First-principles data

Calculations on Y₅GeS₄ (I4/m) with r2SCAN meta-GGA yield a quadrupole coupling size (S) of 0.948 MHz and a highest NQR line (S) of 0.536 MHz. With r2SCAN+U, we obtain for FrNiP₃O₉ (R32) a volume of 16.3 Å³/atom. With r2SCAN meta-GGA, we obtain for Pr(SO4)(OH) (P21/c) (at 300 K) a frequency below which heat is carried (50%) of 53 cm-1 and a frequency below which heat is carried (90%) of 162 cm-1. Calculations on the O self-interstitial in silver zinc phosphate (P2₁) with r2SCAN with HSE06 band edges yield a unpaired electrons (charge -1) of 1 and a unpaired electrons (charge -2) of 0.00. Calculations on NiAs-type titanium arsenide with r2SCAN meta-GGA yield a mean phonon frequency (Ti) of 212 cm-1 and a mean phonon frequency (As) of 185 cm-1. Calculations on Fe₆RhPt₅ (Immm) with r2SCAN meta-GGA yield a net moment of 1.82 μB/atom. Calculations on K₂PbSnP₂ (P3m1) with DFT (PBEsol) yield an elastic constant C13 of 15.21 GPa, an elastic constant C33 of 39.45 GPa, an elastic constant C44 of 15.12 GPa, a Poisson's ratio (Hill average) of 0.243, a longitudinal speed of sound in a polycrystal of 3.423 km/s and a transverse speed of sound in a polycrystal of 1.995 km/s. With HSE06 hybrid DFT, we obtain for interstitial Te in Ca5MgTe6 (C2/m) (remark: further charges may be stable) a transition level above valence band (+2/0) of 0.40 eV, a transition level below conduction band (+2/0) of 1.97 eV, a transition level above valence band (0/-2) of 2.36 eV and a transition level below conduction band (0/-2) of 0.02 eV. Calculations on K2ZnS2 (Ibam) with HSE06 hybrid DFT yield a calculated least direct gap of 3.91 eV and a calculated band gap with spin-orbit coupling of 3.90 eV. Experimentally, K2ZnS2 (Ibam) has a band gap of 3.9 eV (powder, diffuse reflectance) and an optical gap of 3.9 eV (powder, diffuse reflectance). Calculations on V₃W₂ (R3̄m) with HSE06 hybrid DFT yield a volume of 14.1 Å³/atom. With HSEsol, we obtain for Pt₃Au₂Cu (P3̄m1) (-1.5% strain applied along the [11̄00] axis) a lowest optical phonon at the zone centre (negative if imaginary) of 30.42 cm⁻¹. Calculations on SrAuIn₃ (Fmm2) with r2SCAN meta-GGA yield a lattice constant a of 6.490 Å, a lattice constant b of 6.515 Å, a lattice constant c of 12.48 Å, a density of 7.917 g/cm³, a mean distance to the nearest neighbour of 2.906 Å and a mean distance from Sr to its 16 nearest neighbours of 3.699 Å. Calculations on Cs₄B₉S₉ (0 0 1) (P1̄) (top layer Cs, then S, from the bulk band edges) with r2SCAN meta-GGA yield a surface ionization energy of 4.12 eV. With r2SCAN meta-GGA, we obtain for Ba₂LaBiO₆ (C2/m) (-4.5% strain along [010], no Poisson relaxation) an energy relative to the unstrained cell of 21.09 meV/atom and a uniaxial stress, positive in tension of -9.145 GPa. Calculations on an Al substitutional on Zn in stannite-type copper zinc silicon sulfide with r2SCAN with HSE06 band edges yield an emission width at 300 K (hole capture at charge 0) of 0.29 eV. With r2SCAN meta-GGA, we obtain for La₂AuGa₄Al₃ (P4̄m2) an absorption of a small sphere in water (400 to 700 nm) of 12 μm²/μm³ and an absorption of a small sphere in water (700 to 1350 nm) of 3.9 μm²/μm³. With HSE06 hybrid DFT, we obtain for the Ca 2p3/2 core level of Ca₆MoO₈ (I4/mmm) a binding energy from the valence band top of 344.78 eV. With r2SCAN meta-GGA, we obtain for Mg₄PdAg₂In (R3̄m) a volume of 18.4 Å³/atom. Calculations on In₃GaBi (P2₁/m) with r2SCAN+rVV10 yield a volume of 26.6 Å³/atom. Calculations on Ta₂V₂CrRh (P2/m) with HSE06 hybrid DFT (remark: doubtful: it includes the strain energy of another functional's geometry) yield an energy relative to the Amm2 order of 53.91 meV/atom. Calculations on Ta₂Ru (P4/mmm) with r2SCAN meta-GGA yield a volume of 16.5 Å³/atom. With r2SCAN meta-GGA, we obtain for Cs₄NaAgBi₂ (C2/m) an energy of formation of -0.47 eV/atom. With r2SCAN + SOC, we obtain for holes in KCuO (I4/mmm) (remark: The undoped crystal's own electrons and holes change the coefficient by 10 μV/K or more up to 10¹⁸ per cm³ at 900 K, and the second set's often at heavier doping and lower temperature too. Those values hang on the gap, and on giving electrons and holes the same relaxation time. r2SCAN usually makes a gap too narrow; The holes are so heavy that they may hop rather than move in bands, which the calculation assumes) a highest power factor over relaxation time (300 K) of 5.9 ×10¹⁰ W/(m K² s), a highest power factor over relaxation time (600 K) of 5.7 ×10¹⁰ W/(m K² s) and a highest power factor over relaxation time (900 K) of 5.8 ×10¹⁰ W/(m K² s). Calculations on InNb₄Te₄Se₄ (R3m) with r2SCAN+rVV10 yield an energy above hull of 20 meV/atom, a cohesive energy of 4.65 eV/atom, a density of 6.35 g/cm³ and a formation energy with spin-orbit coupling of -0.760 eV/atom.